| Crystal | Space group | System | Functional | Atomic volume [Å³ per atom] | measured |
|---|---|---|---|---|---|
| monoclinic SrS₂C₂N₂ | C2/c | - | DFT-r2SCAN | 19 | volume 19.12 Å³/atom (diffraction) |
| trigonal Lu₂PbI₂ | P3̄m1 | - | optB86b-vdW | 34 | - |
| tetragonal VTaO₅ | P4/nmm | - | DFT-r2SCAN | 13 | VTaO5 (Pnma): volume 16.19 Å³/atom (diffraction) |
| tetragonal Mn₄LuSrP₄ | P4/mmm | - | DFT-r2SCAN | 17 | - |
| cubic AlSb | - | - | DFT-PBE | 30 | volume 28.86 Å³/atom (diffraction) |
| rhombohedral TiZrN₂ | R3m | - | DFT-r2SCAN | 14 | - |
| trigonal InBSbP | P3m1 | - | PET-OMAD-S (machine-learned potential) | 20 | - |
| tetragonal HfSiO | P4/nmm | - | DFT (LDA) | 12 | - |
| CsCl-type TlLa | Pm3̄m | - | DFT-PBEsol | 30 | volume 30.49 Å³/atom (diffraction) |
| K3NaBr4 | Pm-3m | - | PET-OMAD-S (machine-learned potential) | 33 | - |
| rhombohedral LaRbS₂ | R3̄m | - | MACE-MPA-0 (machine-learned potential) | 31 | volume 30.54 Å³/atom (293 K, diffraction) |
| orthorhombic RbF | Amm2 | - | r2SCAN+rVV10 | 20 | RbF (Fm-3m): volume 22.43 Å³/atom (diffraction) |
| cubic BeAg₂Br₄ | Fd3̄m | - | r2SCAN+rVV10 | 24 | - |
| rhombohedral FeLi₂SbO₆ | R3 | - | r2SCAN+U | 10 | - |
| rhombohedral InTlRh₃Se₂ | R3̄m | - | DFT-r2SCAN | 19 | - |
| cubic K₄BrCl₃ | Pm3̄m | - | PET-OMAD-S (machine-learned potential) | 32 | - |
| K2PdH2 | Fdd2 | - | DFT-r2SCAN | 24 | - |
| NaZr2N3 | P-3m1 | - | DFT-r2SCAN | 13 | - |
| CsCl-type RuSi | Pm3̄m | - | DFT-PBE | 13 | - |
| half-Heusler SnPtTh | - | - | DFT-PBEsol | 25 | - |
| Al2Pt | I4/mmm | - | DFT-PBEsol | 15 | Al2Pt (Fm-3m): volume 17.20 Å³/atom (diffraction) |
| LuSbSe3 | Pnma | - | r2SCAN+rVV10 | 25 | - |
| trigonal Lu₂O₂S | P3̄m1 | - | DFT-r2SCAN | 16 | - |
| zincblende CdSe | F4̄3m | ε_[001] = -0.8%, uniaxial | DFT (LDA) | 28 | unstrained CdSe (P63mc): volume 28.05 Å³/atom (diffraction) |